formula	space group	case	measured	functional	cell volume per atom [Å³/atom]
Ga2 Li1 Ni1	#225	-	-	r2SCAN meta-GGA	12
Ag9 Al2 Sr1	#141	-	-	r2SCAN meta-GGA	19
Br1 Nb1 Te4	#15	-	-	r2SCAN+rVV10	31
Cl1 O1 Tl3	#194	-	-	r2SCAN+rVV10	25
alpha-CsSO2F	-	-	-	r2SCAN+rVV10	20
Hf1 Pt2 Se4 Te4 Zr1	#12	-	-	rVV10	26
O32 Ti13 W2	#5	-	-	r2SCAN+rVV10	12
Al1 Sc2	#194	+1% isotropic strain within the (10-10) plane	-	r2SCAN meta-GGA	22
Na4 Ru1 Si1	#129	-	-	r2SCAN meta-GGA	29
I1 N1 Sr2	#194	at 0.5 GPa	I1 N1 Sr2 (R-3m) at ambient pressure: volume = 26.83 Å³/atom (diffraction)	r2SCAN meta-GGA	27
S2 Sn1	#166	-	-	r2SCAN+rVV10	23
B2 Dy1 Os1	#62	-	-	r2SCAN meta-GGA	12
CaMoO3	P-1	-	CaMoO3 (Pnma): volume = 11.84 Å³/atom (diffraction)	r2SCAN+U	12
CuAu2BiSe4	I-42m	-	-	HSE06 hybrid DFT	26
Ga2 P1 Sb5 Sn2 Zn2	#5	-	-	DFT (PBEsol)	29
B2 F8 Rb1 Tl1	#166	-	-	r2SCAN meta-GGA	16
O6 Ru1 Sr2 Ti1	#123	-	-	SevenNet-0 (machine-learned potential)	12
Ca1 Ge1 Mn2 N4	#121	-	-	r2SCAN+U	12
D8m W5Si3	-	+0.8% isotropic strain within the (110) plane	-	r2SCAN meta-GGA	14
stannite Cu2CdSnSe4	#121	-	volume = 24.26 Å³/atom (diffraction)	LAK	26
corundum-type V2O3	R-3c	-	volume = 9.86 Å³/atom (diffraction)	PBE+U	10
As5 Ba8 H1	#82	-	-	r2SCAN+rVV10	34
ErBO3	P-1	-	ErBO3 (C2/c): volume = 10.79 Å³/atom (293 K, diffraction)	PBE0	10
Ca1 O6 Sr1 Zr2	#44	-	-	rigid-ion Morse (force field)	14
Cr1 Mo1 O4	#65	-	-	r2SCAN+U	11
Mg1 Sc2 Se4	#122	-	-	r2SCAN meta-GGA	24
Ga1 Ni1 Ta1	#216	-	-	r2SCAN meta-GGA	15
Mg2CdZnO4	P-4m2	at 4 GPa	-	r2SCAN meta-GGA	12
Co5 Ru1 W2	#38	-1.5% strain applied along the [010] axis	-	DFT (PBEsol)	12
SrGaAlTe4	P4/nbm	-	-	MS-PBEl	35
Be1 Cs1 F3	#62	-	volume = 18.54 Å³/atom (diffraction)	r2SCAN meta-GGA	18
Ga1 La3 Rh1	#12	-	-	r2SCAN meta-GGA	28